First-principles data

[DFT-r2SCAN] argyrodite Li6O5PCl: band gap pressure coefficient = 99.1 meV/GPa, theoretical band gap volume deformation potential = -6.54 eV, theoretical aV (lowest direct gap) = -6.54 eV, K = 66.0 GPa
[DFT-r2SCAN] Cu2VNbSi4 [P4mm, #99]: worst-axis resistivity scaling figure of merit ρ0 × λ = 60.7 ×10⁻¹⁶ Ω m²
[r²SCAN+rVV10] ZrSe3 [P21/m] (remark: without LO-TO splitting): maximum zone-center phonon frequency (no LO-TO splitting) = 302 1/cm [experimental value: highest zone-centre phonon = 302 cm⁻¹ (monoclinic quasi-1D ZrSe3, 300 K, Raman scattering)]
[r²SCAN+rVV10] Y2Si2O7(010) [C2/m] covered by TiN(100) [Fm-3m] (remark: this method failed a lab check: work of separation): work of separation (WoS) = 0.99 J/m^2
[r²SCAN+rVV10] AuAsTe2 [P2, #3]: effective electron mass at 5° to the a* axis = 0.21 m_0, electron effective mass along b = 0.38 m_0, electron m* at 5° relative to the c axis = 0.60 m_0
[DFT-r2SCAN] Zn4MnOS4 [Cm], at 300 K: cubic-to-harmonic force ratio in percent at classical thermal displacements = 21, four-phonon share of heat-carrying phonon scattering in per cent = 12, wave-like tunneling share of κL in percent = 2
[DFT-HSE06] B2O3 [Pc]: theoretical Eg = 7.77 eV [experimental value: B2O3 (amorphous): optical gap = 7.2 eV]
[DFT-r2SCAN] ScTi3Ir4 [P4/mmm], 193Ir Mössbauer spectrum: Ir IS vs. Ir metal = 1.28 mm/s
[DFT-r2SCAN] Fe2ScYGe2C [Cm, #8]: elastic tensor component C44 = 101 GPa, elastic tensor component C55 = 67.2 GPa, elastic tensor component C66 = 65.8 GPa, elastic tensor component C15 = 17.1 GPa, elastic tensor component C25 = 3.4 GPa, elastic tensor component C35 = -2.7 GPa
[DFT-r2SCAN] Ga3Zn4PdY2 [P-4m2, #115]: shear modulus G = 35.7 GPa, Young's modulus (Y) = 95.0 GPa, negative ratio of transverse to axial strain = 0.33, ρ_calc = 7.00 g/cm3, K = 92.9 GPa, A^U = 0.20
[r²SCAN+rVV10] Li2CdI4 [I-4]: theoretical Eg = 3.41 eV
[DFT-r2SCAN] bromellite (beryllium oxide), F_{O}–F_{O} pair (remark: F_O–F_O(-3) may not be converged): (2-/3-) level relative to the valence band maximum = 7.67 eV